We ran r2SCAN+rVV10 on monoclinic C20H14O2S2 in C2/c and found that its ΔH_f is -0.06 eV per atom.
We ran r²SCAN on Ra2CaRuO6 in Fm-3m and found that its ΔH_f is -2.38 eV per atom.
We ran r²SCAN on Rh3Pd2Ga3 in Immm and found that its ΔH_f is -0.56 eV per atom.
We ran r2SCAN+U on monoclinic Y2NiPdO6 in C2/m and found that its ΔH_f is -2.40 eV per atom.
When ScTaCr4 in F-43m is calculated with r²SCAN, the ΔH_f is 0.18 eV per atom.
When rhombohedral Hf2TaV3N6 in R32 is calculated with r2SCAN+SOC, the ΔH_f is -1.30 eV per atom.
When Zn2GaAl2 in I4/mmm is calculated with HSE, the ΔH_f is 0.15 eV per atom.
We ran RPA@r2SCAN on SbB3As4 in P-4m2 (remark: doubtful: it includes the strain energy of another functional's geometry) and found that its ΔH_f is 0.10 eV per atom.
We ran r²SCAN on monoclinic AgCuZrSe3 in P21/m and found that its ΔH_f is -0.85 eV per atom.
We ran GGA-PBEsol on orthorhombic Ti2Ni7 in Fmmm and found that its ΔH_f is -0.35 eV per atom.
When TaNi in P21/m is calculated with GGA-PBEsol, the ΔH_f is -0.19 eV per atom.
When hexagonal IrGe in P63/mmc is calculated with WC, the ΔH_f is -0.28 eV per atom. When IrGe (Pnma) is measured, the formation enthalpy is -66.21 kJ/mol, or -0.3431 eV/atom (direct synthesis calorimetry).
When monoclinic Ca2ZnCdP2 in P2/m (2 + 2 superlattice) is calculated with HSE, the ΔH_f is -0.77 eV per atom.
We ran r2SCAN-L on Ge4SSeTe2 in Cmmm (remark: doubtful: it includes the strain energy of another functional's geometry) and found that its ΔH_f is -0.03 eV per atom.
We ran r²SCAN on Th2Ge3Sb in Cmmm and found that its ΔH_f is -0.74 eV per atom.
When orthorhombic Hf2Zr2C3S in Cmm2 (2 + 2 superlattice) is calculated with r²SCAN, the ΔH_f is -1.23 eV per atom.
We ran r²SCAN on rhombohedral Sr3Pd2Ag7 in R-3m and found that its ΔH_f is -0.27 eV per atom.
We ran r²SCAN on triclinic GaPSeS3 in P1 and found that its ΔH_f is -0.47 eV per atom.
We ran r2SCAN+SOC on rhombohedral ScTiP2 in R-3m and found that its ΔH_f is -1.47 eV per atom.
When triclinic RaFe2Cl8 in P-1 is calculated with r2SCAN+U+rVV10, the ΔH_f is -1.52 eV per atom.
When rhombohedral Na3LuCl6 in R-3 is calculated with GGA-PBEsol, the ΔH_f is -2.03 eV per atom.
We ran r²SCAN on cubic LaPd4Si12 in Im-3 and found that its ΔH_f is -0.24 eV per atom.
We ran r²SCAN on tetragonal V4Mn5Ru in P4/mmm and found that its ΔH_f is -0.19 eV per atom.
We ran r²SCAN on hexagonal Mg7Sn in P-6m2 and found that its ΔH_f is -0.04 eV per atom.